Formula  Space group  Case  Functional  Remark  Cell volume per atom [Å³/atom]  experiment
fergusonite LuNbO₄  #15  -  r²SCAN  -  12  -
γ-SmB₃O₆  -  -  r²SCAN  -  9  SmB3O6 (C2/c): volume = 10.00 Å³/atom (diffraction)
BaCuAs2  R-3m  -  r²SCAN  -  24  -
Rb2PtI2Cl4  I4/mmm  -  r2SCAN+rVV10  -  31  -
KRbI₂O₆  #6  -  mBEEF  -  19  -
GeOsS  #19  -  r2SCAN+rVV10  -  16  -
CaC2-type BaC₂  -  -  revPBE+D3  -  23  -
Y2FeRh4B4  Fmmm  -  r²SCAN  -  13  -
Mo₂Si  #162  biaxial ε∥ = -1.5%, (0001) plane  GGA-PBEsol  -  17  -
TaW  #65  -  r²SCAN  -  17  -
LaMn₂  #227  -  SevenNet-l3i5 (machine-learned potential)  not the ground state  18  -
Y₄BiS₂  #63  -  r2SCAN+rVV10  -  25  -
CaNb2O6  P-31m  -  r²SCAN  -  13  CaNb2O6 (Pbcn): volume = 12.41 Å³/atom (diffraction)
monoclinic Ba₂BiTaO₆  -  biaxial ε∥ = -3%, (010) plane  r²SCAN  -  15  -
Lu₂AlWN₅  #12  NSP calculation  r²SCAN  -  14  -
C16 Zr₂Ni  #140  -  BLYP  -  19  volume = 18.47 Å³/atom (diffraction)
Ti₂Fe₂Rh₂InGa  #115  -  r²SCAN  -  14  -
ZrTaSi  #139  -  r²SCAN  -  18  -
HgGaSeCl  #156  -  r2SCAN+rVV10  -  28  -
Ta3W2Ru  P4/mmm  -  SevenNet-l3i5 (machine-learned potential)  -  17  -
Nb₂Sn₃Se₁₀  #12  -  rVV10  -  26  -
Mg₂GeSiO₆  #14  -  r²SCAN  -  9  -
Rb₆BaCl₈  #225  -  r2SCAN+rVV10  -  38  -
BeS  P42/mnm  +4.5% biaxial strain in the (001) plane  PET-MAD-S 1.6 (machine-learned potential)  -  16  -
SrY₂Se₄  #12  -  r²SCAN  -  31  -
Nb4Ga2N  Pbam  -  r²SCAN  -  16  -
Ti₂PdAl  #123  -  r²SCAN  -  16  -
TiIrRhPt  Pmmm  +3% uniaxial strain along [100]  vdW-DF3-opt2  -  15  -
MgSb₂  #98  -  rMS-RPBEl  -  32  -
ordered Mg₀.₅Zn₀.₅S  #33  -  r²SCAN  -  21  -
PbSnSSe  R-3m  -  r²SCAN  -  27  -
Mn₂Mo₃O₈  #186  -  RPBE  -  12  volume = 11.48 Å³/atom (293 K, diffraction)